C15H18O4S (P-1)
functional: HSE06 hybrid DFT
theoretical bandgap energy: 5.05 eV

Cu2GeS3 (Imm2)
functional: HSE06 hybrid DFT
theoretical bandgap energy: 0.65 eV
measured: Cu2GeS3 (Cc): band gap = 1.59 eV (exciton photoluminescence)

cubic MgLa2Zn (Fm-3m)
functional: HISS
theoretical bandgap energy: 0.00 eV

monoclinic Co2Ni4Zn (C2/m)
functional: HSE06 hybrid DFT
theoretical bandgap energy: 0.00 eV